IrRhScSi2 [I-4m2, #119] by r2SCAN -> resistivity times mean free path along worst axis 18.5 ×10⁻¹⁶ Ω m²
ordered zinc blende Si0.5Ge0.5, Ag_i diffusion, q=+1 by r2SCAN -> migration barrier (in all three dimensions) 0.40 eV
MnZnSiO5 [P-1, #2] by r²SCAN+U -> Neel temperature 29 K, mean field temperature 39 K, Curie Weiss temperature 12 K, magnon bandwidth 12 meV, fastest magnon speed 2.6 km/s, slowest magnon speed 0.99 km/s
Pt2YO4 [I41/a, #88] by r2SCAN -> states at the Fermi level per eV per atom of its element (Y 4d) 0.031, states at the Fermi level per eV per atom of its element (Pt 5d) 0.58, states at the Fermi level per eV per atom of its element (O 2p) 0.15
magnesium hexafluoroarsenate [P-1, #2], holes by HSE06 + SOC (remark: The holes are so heavy that they may hop rather than move in bands, which the calculation assumes) -> highest power factor over relaxation time (300 K) 6.3 ×10¹⁰ W/(m K² s), highest power factor over relaxation time (600 K) 6.2 ×10¹⁰ W/(m K² s), highest power factor over relaxation time (900 K) 5.5 ×10¹⁰ W/(m K² s)
alpha-sodium tetrathioantimonate by r2SCAN -> lattice constant a 7.133 Å, lattice constant c 7.340 Å; vs experiment: a = 7.16, c = 7.291 Å (tetragonal, powder, structural analysis from earlier work)
Al3Zn2La3 [Cmcm, #63] by r2SCAN -> reflectance (450 nm) 59 %, reflectance (550 nm) 59 %, reflectance (633 nm) 58 %, reflectance (650 nm) 59 %
CuRhYLa [F-43m, #216] by PBEsol -> formation energy -0.4 eV per atom
TlTi2(PO4)3 [R-3c], at 300 K by r2SCAN -> lattice thermal conductivity 1.9 W/(m K), isotopically pure lattice thermal conductivity 1.9 W/(m K), lattice thermal conductivity in 100 nm grains 1.8 W/(m K), lattice thermal diffusivity 0.92 mm²/s, isochoric heat capacity 2.08 MJ/(m³ K)
m-zirconium(IV) oxide, chlorine atom occupying an oxygen lattice site complexed with a vacant zirconium site by HSE06 (remark: Cl_O–v_Zr(+1) can rearrange into a lower defect; the host may rearrange around Cl_O–v_Zr(+1); Cl_O–v_Zr can rearrange into a lower defect; the host may rearrange around Cl_O(+3); the host may rearrange around v_Zr(0); v_Zr can rearrange into a lower defect) -> binding energy (positive if they attract) (Fermi level at the host's own trapped hole's level) 1.24 eV
InKS2 [C2, #5] by r2SCAN -> mean distance from In to its 4 nearest neighbours 2.480 Å
Hf3Rb2OF12 [R-3m, #166], temperature: 600 K by r2SCAN -> lattice thermal conductivity 0.86 W/(m K), isotopically pure lattice thermal conductivity 0.86 W/(m K), lattice thermal conductivity in 100 nm grains 0.83 W/(m K), lattice thermal diffusivity 0.31 mm²/s, isochoric heat capacity 2.79 MJ/(m³ K), heat capacity weighted anharmonic linewidth percent of frequency 7.0
diantimony tritelluride [P-3m1, #164], (0001) surface, outermost layer Te, subsurface Sb by r²SCAN+rVV10 -> calculated gap at face 0.36 eV
Hf6VCrMn8 [I4/mmm] by PET-OMat-S (machine-learned potential) -> volume 15 Å³ per atom
InCrCl6 [C2] by r²SCAN+U+rVV10 -> elastic constant (C11) 55.5 GPa, elastic constant (C12) 19.7 GPa, elastic constant (C13) 5.8 GPa, elastic constant (C22) 56.7 GPa, elastic constant (C23) 5.2 GPa, elastic constant (C33) 25.2 GPa
diindium pentatelluride [I4/m, #87] by PBEsol -> bulk modulus 20 GPa
YPtSi2 [Immm] by r2SCAN -> resistivity times mean free path along worst axis 50.5 ×10⁻¹⁶ Ω m²
ScFeSr2O5 [Cmc21, #36], temperature: 600 K by r²SCAN+U -> lattice thermal conductivity within one 100 nm grain (a) 3.0 W/(m K), lattice thermal conductivity within one 100 nm grain (b) 1.6 W/(m K), lattice thermal conductivity within one 100 nm grain (c) 1.5 W/(m K)
FeMnK2F7 [Imma, #74] by PBE+U -> largest spin moment on one atom 4.660 μB
ReCs2Br6 [Fm-3m, #225] by r²SCAN+rVV10 -> formation energy -1.3 eV per atom
matlockite-type strontium chloride fluoride [P4/nmm, #129], holes by HSE06 + SOC -> highest power factor over relaxation time (300 K) 10 ×10¹⁰ W/(m K² s), highest power factor over relaxation time (600 K) 22 ×10¹⁰ W/(m K² s), highest power factor over relaxation time (900 K) 26 ×10¹⁰ W/(m K² s)
CuIr2Y4 [R-3m, #166] by r2SCAN -> states at the Fermi level 0.67 per eV per atom
FeMgCs2C6N6 [Fm-3m, #225], boron atom occupying a carbon lattice site, on 1 of 12 sublattice sites by r2SCAN -> net spin moment of the cell 1 μB, largest spin moment on one atom 0.847 μB
Zn11La [I41/amd, #141] by r2SCAN -> elastic constant (C11) 174 GPa, elastic constant (C12) 49.6 GPa, elastic constant (C13) 50.7 GPa, elastic constant (C33) 176 GPa, elastic constant (C44) 53.0 GPa, elastic constant (C66) 57.2 GPa
Mg3PdZn8 [R3m] by r2SCAN -> volume 15 Å³ per atom
MgCu2SiSeTe3 [Cm, #8] by PBEsol -> volume 26 Å³ per atom
cubic potassium metatantalate by HSEsol -> volume 12 Å³ per atom; vs experiment: volume = 12.69 Å³/atom (298 K, diffraction)
K3NaN2O6 [P-3m1, #164] by r2SCAN -> magnetic moment 0.0 μB per atom
I41/amd Sn(100) on P-3m1 Cs2PtC2(10-10) by r²SCAN+rVV10 -> shortest distance across 3.94 Å, interface dipole 2.29 eV
InCoLa3 [P63/mmc, #194] by r2SCAN -> width of hyperbolic range 0.00 eV, mean interband ε2 from 800 to 2500 nm 43
WInO4 [Cmmm] by r2SCAN -> volume 12 Å³ per atom
ordered Sr0.75Ca0.25O [Pm-3m, #221] by r2SCAN -> mean Bader charge (Sr) 1.52 e, mean Bader charge (Ca) 1.55 e, mean Bader charge (O) -1.53 e